The first electron affinity of V is 0.53 eV. Ar has no positive first electron affinity: its atomic anion is unbound.